Computed values

Compound	Symmetry	Functional	Fundamental gap from vertex-corrected quasiparticle self-consistent GW [eV]	Minimum direct band gap from QSGW with vertex corrections [eV]	expt.
CsYCdSe$_3$	Cmcm	QSGW with the vertex	3.98	3.98	optical gap 2.54 eV (for light along the 11.1 Å axis, at an unstated temperature, by optical absorption, on a single crystal)